{"compound": "Rb2YScSe4", "space_group": "P2/m, #10", "method": "HSE", "calculated Eg^dir [eV]": 2.49, "calculated energy gap including spin-orbit interaction [eV]": 2.33, "calculated smallest direct gap including spin–orbit coupling (SOC) [eV]": 2.34}
{"compound": "Sr3Ga3NbSi2O14", "space_group": "P321, #150", "method": "r²SCAN", "B0 [GPa]": 104}
{"compound": "InGaN2", "space_group": "R3m", "method": "optB86b-vdW", "calculated smallest direct gap [eV]": 0.197, "measured": "In0.5Ga0.5N (alloy, wurtzite, P63mc): band gap = 1.75 eV (film, 295 K, optical absorption)"}
{"compound": "Cs4HI2Br", "space_group": "P2/m", "method": "r2SCAN+rVV10", "calculated Eg^dir [eV]": 3.57, "calculated energy gap including spin-orbit interaction [eV]": 3.47}
{"compound": "ordered HgTe0.25Se0.75", "space_group": "I-42m, #121", "method": "r2SCANh", "ΔHf [eV per atom]": -0.27}
{"compound": "Y8C3OS4", "space_group": "R-3m, #166", "method": "r2SCAN with the coupling to phonons", "r2SCAN electronic specific heat coefficient γ, including any spin-orbit correction [mJ/(mol K²)]": 10.08}
{"compound": "(11-20)-oriented RuRh2Pd surface", "space_group": "R-3m, #166", "system": "film 8.0 angstroms in thickness", "method": "GGA-PBEsol", "mean density of states in a window of roughly ±0.2 eV centred on EF [states/eV per atom]": 1.359}
{"compound": "Nd3MnGaS7", "space_group": "P6_3, #173", "method": "r2SCAN and HSE06", "wavenumber of the highest-lying longitudinal polar phonon [cm-1]": 396}
{"compound": "CuAgZn3", "space_group": "Pnma", "method": "r²SCAN", "density of states at the Fermi level [per eV per atom]": 0.22}
{"compound": "La2CoNi2", "space_group": "Immm, #71", "method": "r²SCAN", "density of states at the Fermi level [per eV per atom]": 0.66}
{"compound": "cubic ZnO2", "system": "600 K", "method": "r²SCAN", "median mean free path of heat-carrying phonons [nm]": 19, "thermal-conductivity-weighted median phonon group velocity [km/s]": 3.4, "median phonon scattering time for heat-carrying modes [ps]": 6.0}
{"compound": "V2Ni3", "space_group": "Cmcm, #63", "method": "r²SCAN", "V 3d PDOS per atom integrated over occupied states": 4.0, "occupied V 3d band center relative to the Fermi level [eV]": -2.18, "Ni 3d PDOS per atom integrated over occupied states": 8.8, "occupied Ni 3d band center relative to the Fermi level [eV]": -2.39}